First-principles data

rutile-type silicon(IV) oxide, [110] axis strained uniaxially by -1.2%
functional: DFT (PBEsol)
lowest optical phonon at the zone centre (negative if imaginary): 214.2 cm⁻¹
mean lattice thermal conductivity at 300 K: 92.06 W/(m K)
lattice thermal conductivity across the c axis at 300 K: 74.97 W/(m K)
lattice thermal conductivity along the c axis at 300 K: 126.2 W/(m K)
mean lattice thermal conductivity at 300 K with a single isotope of each element: 94.30 W/(m K)
lab value: unstrained SiO2 (P42/mnm): thermal conductivity = 80 W/(m K) (single crystal, 295 K, time-domain thermoreflectance)

Al2PAs (space group R-3m)
functional: MACE-MPA-0 (machine-learned potential)
lowest optical phonon at the zone centre (negative if imaginary): 113.8 cm⁻¹

alpha-elemental tin, [111] axis strained uniaxially by -2%
functional: DFT (PBEsol)
lowest optical phonon at the zone centre (negative if imaginary): 184.9 cm⁻¹

AlB2-type molybdenum diboride, at p = 5 GPa
functional: DFT (PBEsol)
lowest optical phonon at the zone centre (negative if imaginary): 306.1 cm⁻¹

ZrSSe, sheet
functional: DFT (PBE)
lowest optical phonon at the zone centre (negative if imaginary): 104.1 cm⁻¹

HfNbGe2 (space group P4/mmm)
functional: DFT (PBEsol)
lowest optical phonon at the zone centre (negative if imaginary): 66.93 cm⁻¹
resistivity from phonons at 300 K (in the basal plane): 71.80 μΩ cm
resistivity from phonons at 300 K (along c): 48.41 μΩ cm
electron-phonon coupling constant λ: 0.978
electrons' mean free path at 300 K: 2.372 nm

In2GaAlO6 (space group Cm)
functional: MACE-MPA-0 (machine-learned potential)
lowest optical phonon at the zone centre (negative if imaginary): 63.46 cm⁻¹

B2AsSb (space group P-4m2), (001) in-plane biaxial strain of -1.5%
functional: DFT (PBEsol)
lowest optical phonon at the zone centre (negative if imaginary): 152.5 cm⁻¹
mean lattice thermal conductivity at 300 K: 310.3 W/(m K)
lattice thermal conductivity across the c axis at 300 K: 357.9 W/(m K)
lattice thermal conductivity along the c axis at 300 K: 215.0 W/(m K)
mean lattice thermal conductivity at 300 K with a single isotope of each element: 398.5 W/(m K)

lithium hexafluoroplatinate(IV) (Li2PtF6) (space group P42/mnm), (001) in-plane biaxial strain of +2%
functional: DFT (PBEsol)
lowest optical phonon at the zone centre (negative if imaginary): 58.29 cm⁻¹
mean electronic relative permittivity: 2.657
long-wavelength refractive index (mean over directions): 1.630
birefringence (extraordinary less ordinary index): 0.060
lab value: unstrained Li2PtF6 (P42/mnm): refractive index = 1.61 (single crystal, middle principal value)

Ti3CN (space group R3m)
functional: DFT (PBEsol)
lowest optical phonon at the zone centre (negative if imaginary): 147.2 cm⁻¹

Ga4TeSeS2 (space group P3m1)
functional: PBE+D3(BJ)
lowest optical phonon at the zone centre (negative if imaginary): 21.70 cm⁻¹

YInGa2N4 (space group Cm)
functional: PET-OMAD-S (machine-learned potential)
lowest optical phonon at the zone centre (negative if imaginary): -243.3 cm⁻¹

ScInN2 (space group R3m)
functional: PET-OMat-S (machine-learned potential)
lowest optical phonon at the zone centre (negative if imaginary): 105.9 cm⁻¹
mean lattice thermal conductivity at 300 K: 62.50 W/(m K)
lattice thermal conductivity across the c axis at 300 K: 73.16 W/(m K)
lattice thermal conductivity along the c axis at 300 K: 41.17 W/(m K)
mean lattice thermal conductivity at 300 K with a single isotope of each element: 62.82 W/(m K)

Mo2CSi (space group Pmm2)
functional: DFT (PBEsol)
lowest optical phonon at the zone centre (negative if imaginary): 134.1 cm⁻¹
electron-phonon coupling constant λ: 0.525
electrons' mean free path at 300 K: 4.927 nm

wurtzite AlN (space group P63mc), at 4 GPa
functional: DFT (PBEsol)
lowest optical phonon at the zone centre (negative if imaginary): 235.6 cm⁻¹

Ta2VWC2 (space group P3m1)
functional: MACE-MPA-0 (machine-learned potential)
lowest optical phonon at the zone centre (negative if imaginary): 62.26 cm⁻¹

LiNO3 (space group R-3c)
functional: DFT (PBEsol)
lowest optical phonon at the zone centre (negative if imaginary): 132.5 cm⁻¹

yttrium hypocarbide (Y2C) (space group R-3m), [0001] axis strained uniaxially by +3%
functional: DFT (PBEsol)
lowest optical phonon at the zone centre (negative if imaginary): 134.4 cm⁻¹
resistivity from phonons at 300 K (in the basal plane): 32.44 μΩ cm
resistivity from phonons at 300 K (along c): 107.0 μΩ cm
electron-phonon coupling constant λ: 0.289
electrons' mean free path at 300 K: 5.033 nm
lab value: unstrained Y2C (R-3m): resistivity = 217 μΩ cm (polycrystal, 300 K), resistivity = 446 μΩ cm (293 K)

CaZn2N2 (space group P-3m1)
functional: DFT (PBEsol)
lowest optical phonon at the zone centre (negative if imaginary): 152.2 cm⁻¹
mean lattice thermal conductivity at 300 K: 9.439 W/(m K)
lattice thermal conductivity across the c axis at 300 K: 10.11 W/(m K)
lattice thermal conductivity along the c axis at 300 K: 8.107 W/(m K)
mean lattice thermal conductivity at 300 K with a single isotope of each element: 9.706 W/(m K)

BeZnSeTe (space group P3m1), (0001) in-plane biaxial strain of -0.75%
functional: DFT (PBEsol)
lowest optical phonon at the zone centre (negative if imaginary): 57.59 cm⁻¹
mean lattice thermal conductivity at 300 K: 22.11 W/(m K)
lattice thermal conductivity across the c axis at 300 K: 23.97 W/(m K)
lattice thermal conductivity along the c axis at 300 K: 18.40 W/(m K)
mean lattice thermal conductivity at 300 K with a single isotope of each element: 24.43 W/(m K)

CoPtNi6Si8 (space group Pm)
functional: PET-OMat-S (machine-learned potential)
lowest optical phonon at the zone centre (negative if imaginary): 84.13 cm⁻¹

AlB2-type magnesium diboride (space group P6/mmm)
functional: DFT (PBE)
lowest optical phonon at the zone centre (negative if imaginary): 331.6 cm⁻¹

TiNb2N3 (space group P-6m2)
functional: DFT (PBEsol)
lowest optical phonon at the zone centre (negative if imaginary): 166.5 cm⁻¹

BAl2P2As (space group I-4m2)
functional: PET-OMat-S+D3(BJ) (machine-learned potential)
lowest optical phonon at the zone centre (negative if imaginary): 94.76 cm⁻¹
mean lattice thermal conductivity at 300 K: 26.82 W/(m K)
lattice thermal conductivity across the c axis at 300 K: 31.80 W/(m K)
mean lattice thermal conductivity at 300 K with a single isotope of each element: 26.97 W/(m K)

GaAlN2 (space group R3m)
functional: DFT (PBEsol)
lowest optical phonon at the zone centre (negative if imaginary): 175.4 cm⁻¹
mean lattice thermal conductivity at 300 K: 143.1 W/(m K)
lattice thermal conductivity across the c axis at 300 K: 160.8 W/(m K)
lattice thermal conductivity along the c axis at 300 K: 107.9 W/(m K)
mean lattice thermal conductivity at 300 K with a single isotope of each element: 155.0 W/(m K)

anti-CdCl2-type dicesium oxide (space group R-3m), (0001) in-plane biaxial strain of +1.2%
functional: r²SCAN+D3(BJ)
lowest optical phonon at the zone centre (negative if imaginary): 53.56 cm⁻¹
mean electronic relative permittivity: 4.028
long-wavelength refractive index (mean over directions): 2.007

calcium difluoride (CaF2) (space group Fm-3m), at p = 10 GPa
functional: DFT (PBEsol)
lowest optical phonon at the zone centre (negative if imaginary): 319.1 cm⁻¹
mean lattice thermal conductivity at 300 K: 21.84 W/(m K)
mean lattice thermal conductivity at 300 K with a single isotope of each element: 22.08 W/(m K)
lab value: CaF2 (fluorite, Fm-3m) at ambient pressure: thermal conductivity = 9.71 W/(m K)

BAlP2 (space group P3m1)
functional: PET-OMAD-S (machine-learned potential)
lowest optical phonon at the zone centre (negative if imaginary): 62.86 cm⁻¹

half-Heusler TiNiGe
functional: DFT (PBE)
lowest optical phonon at the zone centre (negative if imaginary): 235.0 cm⁻¹

TaSiC2 (space group R3m)
functional: PET-OMAD-S (machine-learned potential)
lowest optical phonon at the zone centre (negative if imaginary): 137.4 cm⁻¹

Sb2Ga2P3As (space group Pm)
functional: DFT (PBEsol)
lowest optical phonon at the zone centre (negative if imaginary): 42.49 cm⁻¹

SnSi3 (space group P-4m2), -3% biaxial strain in the (001) plane
functional: GFN1-xTB (tight binding)
lowest optical phonon at the zone centre (negative if imaginary): 66.89 cm⁻¹